Calculated properties

## Np2 Rb3 S6 Sc1 (C2/m, No. 12)
HSE results
computed minimum direct energy gap: 1.66 eV

## Pb5 Po1 S4 (Immm, No. 71)
HSE results
computed minimum direct energy gap: 0.22 eV
computed band gap with SOC: 0.00 eV

## Ba3AlN3 (P63/m)
HSE results
computed minimum direct energy gap: 1.25 eV
computed band gap with SOC: 1.09 eV
volumetric mass density: 4.81 g/cm^3
energy relative to competing phases: 88 meV atom⁻¹

## Cd(NO3)(OH) (P21/c)
r²SCAN results
computed minimum direct energy gap: 3.87 eV

## C1 K1 N5 O2 (P21/c, No. 14)
HSE results
computed minimum direct energy gap: 4.24 eV
computed band gap with SOC: 4.21 eV

## C11H18O3 (P21, No. 4)
r2SCAN+rVV10 results
computed minimum direct energy gap: 4.77 eV

## Pd2 Rb1 S3 (R-3m, No. 166)
HSE results
computed minimum direct energy gap: 1.81 eV

## Ba2 O6 Ru1 Sr1 (Fm-3m, No. 225)
HSE results
computed minimum direct energy gap: 1.12 eV

## cuprite cuprous oxide
HSE results
computed minimum direct energy gap: 2.06 eV
lab value: band gap = 2.1 eV (direct)

## In2GeTe (I-42d)
HSEsol results
computed minimum direct energy gap: 0.49 eV
computed band gap with SOC: 0.29 eV
volumetric mass density: 5.64 g/cm^3
energy relative to competing phases: 15 meV atom⁻¹

## MgPt3O6 (Cmmm)
r2SCAN+U results
computed minimum direct energy gap: 0.56 eV

## I6 In2 Mn1 Pb1 (R3, No. 146)
HSE results
computed minimum direct energy gap: 2.78 eV
computed band gap with SOC: 2.26 eV

## Na5Hf2F13 (C2/m)
GW (G0W0 from r2SCAN) results
computed minimum direct energy gap: 11.49 eV
Z_VBM: 0.81
Z factor at the conduction band edge: 0.90
computed band gap with SOC: 11.47 eV
computed smallest direct gap including spin–orbit coupling (SOC): 11.49 eV

## NbON (niobium oxynitride) (C2/m, No. 12)
r²SCAN results
computed minimum direct energy gap: 2.20 eV
lab value: NbON (P21/c): optical gap = 2.1 eV (at an unstated temperature, on a film)

## Au1 Ho1 Sn1 (F-43m, No. 216)
r²SCAN results
remark: 4f levels left out
computed minimum direct energy gap: 1.13 eV
computed band gap with SOC: 0.00 eV

## alpha-Cs3Sb2Cl9 (P321)
HSE06+D3 results
computed minimum direct energy gap: 2.99 eV
lab value: Cs3Sb2Cl9 (orthorhombic beta phase, Pnma): optical gap = 2.98 eV (UV-vis diffuse reflectance)